Calculated properties

crystal, space group, functional, DMFT mass renormalization, γ per formula unit (DMFT) [mJ/(mol K²)], instantaneous local moment (DFT+DMFT) [μ_B], long-lived local magnetic moment (DMFT) [μ_B], paramagnetic DMFT band gap [eV], measured
layered perovskite Sr2MoO4, No. 139, "PBEsol+DMFT at 600 K, paramagnetic", 2.22, 15.2, 1.896, 0.99, 0.0, "Sommerfeld coefficient 11.97 mJ/(mol K²) (below 10 K, by heat-pulse calorimetry, on a polycrystal), band gap 0 eV (a metal, no gap)"
perovskite SrVO3, -, "PBEsol+DMFT at 600 K, paramagnetic", 1.65, 7.8, 1.58, 0.39, 0.0, "Sommerfeld coefficient 8.2 mJ/(mol K²) (from about 0.5 to 20 K, by heat-pulse calorimetry, on a polycrystal)"
rock-salt titanium nitride, -, "PBEsol+DMFT at 600 K, paramagnetic", 1.19, 2.3, 1.425, 0.08, 0.0, "Sommerfeld coefficient 3.3 mJ/(mol K²) (B1, low-temperature specific heat), band gap 0 eV (rock-salt (B1), a metal, no gap)"